First-principles data

Within r²SCAN, tetragonal LuAg$_4$ (space group I4/m, no. 87) is found to have a reflectivity for light of wavelength 450 nm of 58 %, a reflectivity for light of wavelength 550 nm of 65 %, a reflectivity for light of wavelength 633 nm of 65 % and a reflectivity for light of wavelength 650 nm of 64 %.

Within r²SCAN, tetragonal Sc$_5$Ni$_4$Ru (space group P4/mmm, no. 123) is found to have a spectral extent of optical hyperbolicity of 0.00 eV and an average imaginary part of the interband relative permittivity (800–2500 nm) of 27.

trigonal Ga$_3$PSb$_2$ (space group P3m1, no. 156) (under +4.5% shear between [0001] and [11-20]) was studied in r²SCAN (remark: without LO-TO splitting), where its ω$_{max}$(Γ) equals 345 cm^-1.

monoclinic K$_3$LaTh$_2$Te$_6$ (space group C2/m, no. 12) was studied in r²SCAN+rVV10, where its magnitude of the Th quadrupole coupling constant equals 175 MHz and its frequency of the uppermost Th NQR line equals 52.5 MHz.

Within r²SCAN, TaFe9Al2 (space group P4/mmm) is found to have a n(Ta 5d) per atom summed over filled states of 4.1, an occupied Ta 5d band center relative to the Fermi level of -3.28 eV, a n(Fe 3d) per atom summed over filled states of 6.8, an occupied Fe 3d band center relative to the Fermi level of -2.70 eV, a n(Al 3p) per atom summed over filled states of 2.6 and an occupied Al 3p band center relative to the Fermi level of -4.06 eV.

Nd3GaO6 (space group Cmc21) was studied in HSE06, where its ΔE$_f$ equals -3.1 eV atom⁻¹.

Measurements on HfSe2 (1T, P-3m1) find a smallest direct gap of 2.02 eV (reflectivity). orthorhombic hafnium(IV) selenide (HfSe$_2$) (space group Pca2$_1$, no. 29) was studied in HSE06, where its calculated E$_g$^dir equals 1.896 eV.

Holes in monoclinic lithium metahafnate (Li$_2$HfO$_3$) (space group C2/c, no. 15) was studied in HSE06 + SOC, where its thermopower at room temperature for a doping level of 1e+18 cm⁻³ equals 580 μV K⁻¹, its thermopower at room temperature for a doping level of 1e+19 cm⁻³ equals 385 μV K⁻¹, its thermopower at room temperature for a doping level of 1e+20 cm⁻³ equals 211 μV K⁻¹ and its thermopower at room temperature for a doping level of 1e+21 cm⁻³ equals 121 μV K⁻¹.

Ba8AgP5 (space group P2221) was studied in r²SCAN+rVV10, where its modulus of rigidity (G) equals 19 GPa and its Young modulus equals 48 GPa.

A (101) film of CoAu$_5$ (~11 Å thick ({331} of the parent cubic lattice)) was studied in PBEsol, where its a equals 2.860 Å, its lattice constant b equals 12.07 Å, its mean nearest-neighbour distance equals 2.645 Å and its out-of-plane distance between the outermost atoms equals 10.06 Å.

Within r²SCAN+rVV10 with HSE06 band edges, monolayer phosphorene on Td-WTe2 (remark: this method failed a lab check: a barrier's change between two contacts, against spectra) is found to have an electron barrier height of 0.875 eV and a hole barrier height of 0.642 eV.

orthorhombic BaPdSe$_2$ (space group Cmcm, no. 63) was studied in r²SCAN+rVV10, where its effective electron mass in the c direction equals 0.28 m0, its electron effective mass along a equals 0.59 m0 and its electron effective mass along [010] equals 0.74 m0.